Computed values

With DFT-PBE, we obtain for Ru2IrO6 [P42/mnm] a volume of 10.7 Å³/atom.

With DFT-r2SCAN, we obtain for cubic CaOHF [P213] a volume of 11.5 Å³/atom.

With DFT-r2SCAN, we obtain for tetragonal Al6WZr [P4/mmm] a volume of 16.0 Å³/atom.

With DFT-r2SCAN, we obtain for orthorhombic Np2KSe6 [Immm] a volume of 28.7 Å³/atom. Experiment gives Np2KSe6 (Immm) a volume of 26.72 Å³/atom (296 K, diffraction).

With DFT-PBE, we obtain for tetragonal NbTiC2 [P4/mmm] (SL with (m, n) = (1, 1)) a volume of 10.8 Å³/atom.

With DFT-r2SCAN, we obtain for rhombohedral Ir2InBiS6 [R3] (spin-paired calculation) a volume of 20.6 Å³/atom.

Calculations on Co2B2O5 [P-1] with r2SCAN+U+rVV10 yield a volume of 9.6 Å³/atom. Experimentally, it has a volume of 9.73 Å³/atom (diffraction).

Calculations on Ra2BiFeO6 [Fm-3m] with r2SCAN+U yield a volume of 14.7 Å³/atom.

Calculations on trigonal VTi2CN2 [P3m1] with PET-OMat-S (machine-learned potential) yield a volume of 9.5 Å³/atom.

Calculations on rhombohedral Ni4TeSe3S4 [R3] with DFT-r2SCAN yield a volume of 17.5 Å³/atom.

Calculations on monoclinic Ge3Sb2Se3Te3 [C2/m] (+1.6% equibiaxial strain in (001)) with DFT (LDA) yield a volume of 26.6 Å³/atom.

With DFT-PBEsol, we obtain for B2 RuAl [Pm-3m] a volume of 13.2 Å³/atom. Experiment gives RuAl (Pm-3m) a volume of 13.39 Å³/atom (diffraction).

Calculations on oldhamite (CaS) (at 2 GPa) with DFT-PBE yield a volume of 22.5 Å³/atom. Experimentally, CaS (Fm-3m) at ambient pressure has a volume of 23.03 Å³/atom (diffraction).

Calculations on InGaAlP3 [Imm2] with GFN1-xTB (tight binding) yield a volume of 23.1 Å³/atom.

Calculations on monoclinic MgAgF5 [P21/m] with DFT-r2SCAN yield a volume of 14.3 Å³/atom.

Calculations on triclinic SnBaNa2O4 [P-1] with PBE+D3(BJ) yield a volume of 15.6 Å³/atom.